First-principles data

Compound, Symmetry, Case, Theory, Remark, Result, measured
Al3Cu2, "P-3m1, no. 164", -, r2SCAN, -, plasma frequency 6.2 eV; root-mean-square Fermi velocity 1.06 ×10⁶ m/s; DOS at EF summed over both spin channels 0.19 per eV per atom; electron–phonon mass-enhancement parameter λ 0.23; transport e-ph coupling strength (λtr) 0.23; phonon energy at which the cumulative transport electron-phonon coupling reaches half its total 21 meV, -
NbP, P-6m2, -, r2SCAN, -, mean Nb on-site force constant 275 N/m; mean P on-site force constant 206 N/m, -
FeNb4Ge, "P4/mcc, no. 124", -, r2SCAN, -, largest sphere-integrated spin magnetisation 1.72 μB, -
Rb2MnSiS4, Fddd, -, r2SCAN+rVV10, -, Bader volume averaged over Rb sites 28.6 Å3; Bader volume averaged over Mn sites 14.3 Å3; Bader volume averaged over Si sites 5.7 Å3; Bader volume averaged over S sites 35.8 Å3, -
InPd5Hf4, "P4/mmm, no. 123", -, r2SCAN, -, density 12.47 g/cm^3; mean NN distance 2.833 Å; a 3.325 Å; cell parameter along the c axis 16.39 Å; average Hf-site bond length (8 nearest neighbors) 2.848 Å, -
SnCaO3, "Imma, no. 74", -, r2SCAN, without LO-TO splitting, ω_max(Γ) 753 1/cm, -
InCa3P3, "Pnma, no. 62", electrons in the conduction band, r2SCAN + SOC, -, Seebeck coefficient α for a doping density of 1e+18/cm³ at 900 K -576 uV/K; Seebeck coefficient α for a doping density of 1e+19/cm³ at 900 K -379 uV/K; Seebeck coefficient α for a doping density of 1e+20/cm³ at 900 K -192 uV/K; Seebeck coefficient α for a doping density of 1e+21/cm³ at 900 K -60 uV/K, -
OsTaLiGe, "F-43m, no. 216", lattice parameters set to LiTaOsSi values, PBEsol, -, lowest optical-branch frequency at the BZ center (negative for an imaginary mode) 186.3 1/cm; average electronic part of the relative permittivity 21.20; orientationally averaged refractive index in the long-wavelength limit 4.604; Δn (ne − no) 0.000, -
MgSiN2, "R3m, no. 160", -, r2SCANh, -, calculated Eg^dir 2.863 eV, "MgSiN2 (Pna21): smallest direct gap = 6.35 eV (film, optical transmittance)"
InGeSe, "R-3m, no. 166", -, r2SCAN + SOC, -, hole-band spin splitting 0.00 meV; spin-splitting coefficient αVB 0.00 eV Å; spin splitting of the conduction band 0.00 meV; coefficient α of the linear-in-k spin splitting in the conduction band 0.00 eV Å, -
Li4AmB2O6, "P42/mnm, no. 136", -, r2SCAN, -, magnetization 0.59 T, -
SnPt2Sc, "I4/mmm, no. 139", -, PET-OMAD-S (machine-learned potential), -, E_f -0.90 eV atom⁻¹, -
BiBa3O6, "R-3, no. 148", -, r2SCAN, -, magnetization 0.063 T; spin polarization ratio at the Fermi level -100 %, -
Zn2Ge2As3P, C2, electrons, HSE06 + SOC, -, maximum PF/τ at 300 K with a Seebeck coefficient of at least 100 μV/K in magnitude 12 ×10¹⁰ W/(m K² s); maximum PF/τ at 600 K with a Seebeck coefficient of at least 100 μV/K in magnitude 54 ×10¹⁰ W/(m K² s), -
Co2Dy3Ge4, "C2/m, no. 12", -, r2SCAN, -, (ρλ)_max (worst transport axis) 47.2 ×10⁻¹⁶ Ω m², -
tetragonal Ho2Ge2O7(101), -, -, r2SCAN, -, surface energy 1.39 J/m2, -
hexagonal BeO(10-10) on M-LiTa3O8(010), -, -, r2SCAN+rVV10 with HSE06 band edges, -, valence band offset ΔEv (positive if lower in the substrate) 0.06 eV; conduction band offset ΔEc (positive if lower in the substrate) 4.75 eV, -
NbHfN, "P3m1, no. 156", -, r2SCAN, -, reflectivity (450 nm) 49 %; reflectivity (550 nm) 52 %; reflectivity (633 nm) 53 %; reflectivity (650 nm) 53 %, -
Sc2SeP, R3m, -, PBEsol, -, bulk modulus K 95 GPa, -
GeVO4(100), "Cmmm, no. 65", "O-terminated, with GeVO2 beneath", r2SCAN+U, -, local magnetic moment of the topmost V atoms 0.69 μB, -
BaSr4Au2, P21/m, -, r2SCAN, -, number of electrons in occupied 5p states per Ba atom 6.0; DOS-weighted average of E − EF over occupied Ba 5p states -14.75 eV; number of electrons in occupied 5d states per Au atom 9.9; DOS-weighted average of E − EF over occupied Au 5d states -4.75 eV, -
a-Ge15As21Te49Se15 (at.%), -, -, r2SCAN with HSE06's shift, a learned potential made the glass, refractive index n at λ = 1550 nm 3.770, -
Ca3Cu3Ga8, Immm, -, r2SCAN, -, Ca-3d N(EF) per eV per Ca atom 0.27; Cu-3d N(EF) per eV per Cu atom 0.074; Ga-4s N(EF) per eV per Ga atom 0.037; Ga-4p N(EF) per eV per Ga atom 0.23, -
Co6HfSc5, "Cmmm, no. 65", -, r2SCAN, -, (ρλ)_max (worst transport axis) 16.2 ×10⁻¹⁶ Ω m²; spin polarization of the current 47 %, -
O3-RhNaO2, "R-3m, no. 166", hole-type charge carriers, HSE06 + SOC, -, Seebeck coefficient α for a doping density of 1e+18/cm³ at 900 K 884 uV/K; Seebeck coefficient α for a doping density of 1e+19/cm³ at 900 K 686 uV/K; Seebeck coefficient α for a doping density of 1e+20/cm³ at 900 K 488 uV/K; Seebeck coefficient α for a doping density of 1e+21/cm³ at 900 K 290 uV/K, -
Cr2GaC MAX phase, P63/mmc, "O substituting for C, 1 in 8", PBEsol, -, ΔE_sub -0.92 eV, -
TlCuAs, "P4/nmm, no. 129", -, r2SCAN, -, shear modulus 9 GPa; Young modulus 24 GPa, -
GdAgTl2I6, "P-3, no. 147", -, r2SCAN+rVV10, -, magnetic moment 0.70 μB/atom, -
PuAg2KCl6, "R-3, no. 148", -, r2SCAN+U, -, V/N 29.2 Å³/atom, -
β-Mn-type Co2Mo3N, -, "V_Mo⁰ defect, 24-atom supercell", r2SCAN+rVV10, -, density of states within about 0.4 eV of the Fermi energy 0.799 states/eV per atom; spin polarisation in the vicinity of the Fermi level -33.07 %; net spin magnetization integrated over the cell 12.92 μB; max. atomic spin moment ms 1.776 μB, -
PdPtGe4, "R-3m, no. 166", -, r2SCAN, -, density of states within about 0.4 eV of the Fermi energy 0.367 states/eV per atom, -
Mn5Ge3, P63/mcm, -, r2SCAN, -, E_f -0.19 eV atom⁻¹, -